P-3m1 SnS2(0001) on a Pnma SrV2O6(001) substrate, coincidence cell 2 / r2SCAN+rVV10 / ideal work of separation: 0.292 J/m^2 / shortest nearest-neighbor distance across the interface: 2.91 Å / interface dipole Δ: -0.185 eV
InSb3Se6 (P2_1/m, monoclinic) / r2SCAN+rVV10 / average volume per atom: 27.9 Å3/atom
Ca3MgTcO6 (R-3c, rhombohedral) / DFT (r2SCAN) / bulk modulus B0: 121 GPa
bismuth orthoniobate (Pnna, orthorhombic) / DFT (r2SCAN) / shear modulus: 35 GPa / Young's modulus of elasticity: 92 GPa
Bi2Mo2O9 (P2_1/c, monoclinic) / LAK / average volume per atom: 15.4 Å3/atom [lab value: volume = 14.81 Å³/atom (diffraction)]
TiW3CN3 (P-6m2, hexagonal) / SCAN / computed band gap: 0.00 eV
Ba2Sr3As4 (P2_1/c, monoclinic), Sn(As) defect, site 4e at 0.0 0.11 0.61, in the growth that favours it most / r2SCAN+rVV10 with HSE06 band edges / E_f(q = -1, EF = E_VBM): 1.01 eV
barium nickel niobate (P-3m1, trigonal) / r2SCAN+U / largest on-site spin moment (sphere-integrated): 1.73 μ_B [lab value: ordered moment = 1.81 μB (for Ni, 2 K, neutron powder diffraction)]
TiMn2Rh3 (P4/mmm, tetragonal) / DFT (r2SCAN) / elastic modulus c11: 291 GPa / elastic modulus c12: 149 GPa / elastic modulus c13: 129 GPa / elastic modulus c33: 276 GPa / elastic modulus c44: 93.3 GPa / elastic modulus c66: 106 GPa
cubanite (CuFe2S3) (Pnma) / MS2 / C33: 104 GPa / C44: 23.4 GPa / C66: 17.9 GPa
Ni2PtSi4 (R-3m, rhombohedral) / DFT (r2SCAN) / ρ: 7.43 g/cm^3 / ΔE vs. competing phases: 2 meV atom⁻¹ / crystal binding energy relative to isolated atoms: 5.29 eV/atom / DOS(EF): 0.25 per eV per atom
La3CuSiSe7 (P63), Bi substituting for Se (site 2 of 3), 1 in 14 / hybrid DFT (HSE06) / computed max. energy gap near EF: 1.320 eV / computed energy gap between occupied and unoccupied states: 0.000 eV
SrNiSn (P4/nmm, tetragonal) / DFT (r2SCAN) / electronic density of states at the Fermi level N(EF): 0.83 per eV per atom
Cs2Zn2CrTe4 (C2/m, monoclinic) / r2SCAN+rVV10 / net magnetization: 0.00 μB per atom
Ga2SSe2 (I4_1md, tetragonal) / DFT (PBEsol) / electron effective mass m*: 0.20 m_e
ordered Ba0.8Ca0.2Te (R-3m, rhombohedral), at 300 K / r2SCAN+rVV10 / κL: 3.8 W/(m·K) / isotope-pure lattice thermal conductivity (LTC): 3.9 W/(m·K) / κ_lat (grain size 100 nm): 2.8 W/(m·K) / phononic thermal diffusivity: 3.8 mm²/s / CV/V: 1.00 MJ/(m³ K) / heat-capacity-weighted anharmonic linewidth-to-frequency ratio in percent: 1.2
CePd5Al2 (I4/mmm) / DFT (r2SCAN) / plasma energy: 3.48 eV / rms band velocity at the Fermi level: 3.79 ×10⁵ m/s / figure of merit ρ0λ: 20.1 ×10⁻¹⁶ Ω m² / lowest Drude plasma frequency: 2.77 eV / maximum Drude plasma frequency: 3.79 eV / ρ0λ along the best axis: 16.7 ×10⁻¹⁶ Ω m²
YAg2O4 (C2/c, monoclinic) / DFT (r2SCAN) / net magnetization: 0.00 μB per atom
SnMgSe2 (P6_3mc, hexagonal) / optB88-vdW / average volume per atom: 29.6 Å3/atom
Ba3Er2P4S16 (Pbcn) / B3LYP (remark: 4f levels left out) / computed band gap: 3.86 eV
Ti2WCo (P4/mmm) / DFT (r2SCAN) / net magnetization: 0.00 μB per atom
FeNiZn4CdAg (Pmmm, orthorhombic), 1 + 1 superlattice / PET-OMat-S (machine-learned potential) / Hill shear modulus: 34.63 GPa / aggregate Young's modulus Y (VRH): 92.94 GPa / maximum zone-centre phonon frequency ω_max of the modelled cell: 205.3 1/cm / ν_VRH: 0.342 / polycrystalline P-wave velocity: 4.137 km s⁻¹ / aggregate shear-wave velocity VS: 2.027 km s⁻¹
FeAlH6 (R-3, rhombohedral) / DFT (r2SCAN) / net magnetization: 0.12 μB per atom
ZrTiSnSe6 (P3m1, trigonal) / PBEsol+DMFT / largest long-lived d-shell local moment in the paramagnetic state: 0.028 μ_B / largest instantaneous d-electron local moment: 1.442 μ_B